Computed values

At the r2SCAN level, Pt$_3$FeZr$_2$Si$_4$ (P$\bar{4}$m2, #115) shows a distance to the convex hull of 38 meV per atom, a cohesion energy of 6.07 eV per atom, an electronic DOS g(E$_F$) of 0.20 per eV per atom, a bare electronic specific heat coefficient γ of 4.7 mJ/(mol K²), a crystal density of 9.96 g/cm3 and a formation energy E$_f$ calculated with spin–orbit coupling (SOC) of -0.893 eV per atom.
According to r2SCAN, RuMn$_4$Ta$_5$ (P4/mmm, #123) has a distance to the convex hull of 2 meV per atom, a cohesion energy of 6.09 eV per atom, an electronic DOS g(E$_F$) of 0.28 per eV per atom, a bare electronic specific heat coefficient γ of 6.6 mJ/(mol K²), a crystal density of 14.1 g/cm3 and a formation energy E$_f$ calculated with spin–orbit coupling (SOC) of -0.204 eV per atom.
According to r2SCAN, Au$_4$Mg$_4$Ba$_5$ (I4/m, #87) has a distance to the convex hull of 32 meV per atom, a cohesion energy of 2.88 eV per atom, an electronic DOS g(E$_F$) of 0.74 per eV per atom, a bare electronic specific heat coefficient γ of 22.8 mJ/(mol K²), a crystal density of 6.52 g/cm3 and a formation energy E$_f$ calculated with spin–orbit coupling (SOC) of -0.526 eV per atom.
According to r2SCAN, NbTiP (Pnma, #62) has a distance to the convex hull of 0.0 meV per atom, a cohesion energy of 5.93 eV per atom, an electronic DOS g(E$_F$) of 0.35 per eV per atom, a bare electronic specific heat coefficient γ of 2.49 mJ/(mol K²) and a crystal density of 6.34 g/cm3.
According to r2SCAN, Cr$_7$Ti$_6$ (R$\bar{3}$m, #166) has a distance to the convex hull of 137 meV per atom, a cohesion energy of 3.90 eV per atom, an electronic DOS g(E$_F$) of 0.83 per eV per atom, a bare electronic specific heat coefficient γ of 25.3 mJ/(mol K²) and a crystal density of 6.01 g/cm3.
At the r2SCAN level, MnCo$_2$Si (P4/mmm, #123) shows a distance to the convex hull of 77 meV per atom, a cohesion energy of 4.75 eV per atom, an electronic DOS g(E$_F$) of 0.31 per eV per atom, a bare electronic specific heat coefficient γ of 2.88 mJ/(mol K²) and a crystal density of 7.61 g/cm3.
At the r2SCAN level, NiBaS$_2$ (P4/nmm, #129) shows a distance to the convex hull of 22 meV per atom, a cohesion energy of 4.58 eV per atom, an electronic DOS g(E$_F$) of 0.30 per eV per atom, a bare electronic specific heat coefficient γ of 2.80 mJ/(mol K²) and a crystal density of 4.82 g/cm3. When NiBaS2 (P4/nmm) is measured, the Sommerfeld coefficient is 2.148 mJ/(mol K²) (below 8 K, by relaxation calorimetry, on single crystals) and the density is 4.94 g/cm³ (tetragonal, single crystal, directly measured density).
At the r2SCAN level, V$_{10}$KS$_{16}$ (P2/c, #13) shows a distance to the convex hull of 6 meV per atom, a cohesion energy of 4.76 eV per atom, an electronic DOS g(E$_F$) of 0.10 per eV per atom, a bare electronic specific heat coefficient γ of 6.8 mJ/(mol K²) and a crystal density of 3.47 g/cm3.
According to r2SCAN, ZnIrCaGe (R3m, #160) has a distance to the convex hull of 114 meV per atom, a cohesion energy of 4.14 eV per atom, an electronic DOS g(E$_F$) of 0.36 per eV per atom, a bare electronic specific heat coefficient γ of 3.40 mJ/(mol K²), a crystal density of 7.62 g/cm3 and a formation energy E$_f$ calculated with spin–orbit coupling (SOC) of -0.495 eV per atom.
According to r2SCAN+rVV10, Sb$_2$AsSe (Cm, #8) has a distance to the convex hull of 118 meV per atom, a cohesion energy of 2.85 eV per atom, an electronic DOS g(E$_F$) of 0.31 per eV per atom, a bare electronic specific heat coefficient γ of 2.96 mJ/(mol K²), a crystal density of 6.33 g/cm3 and a formation energy E$_f$ calculated with spin–orbit coupling (SOC) of -0.007 eV per atom.
According to r2SCAN, Sc2IrSn (P4/mmm) has a distance to the convex hull of 72 meV per atom, a cohesion energy of 5.45 eV per atom, an electronic DOS g(E$_F$) of 0.55 per eV per atom, a bare electronic specific heat coefficient γ of 5.24 mJ/(mol K²), a crystal density of 8.46 g/cm3 and a formation energy E$_f$ calculated with spin–orbit coupling (SOC) of -0.827 eV per atom.
At the r2SCAN level, Ag$_2$OF (Imma, #74) shows a distance to the convex hull of 73 meV per atom, a cohesion energy of 2.95 eV per atom, an electronic DOS g(E$_F$) of 0.07 per eV per atom, a bare electronic specific heat coefficient γ of 0.64 mJ/(mol K²) and a crystal density of 7.45 g/cm3.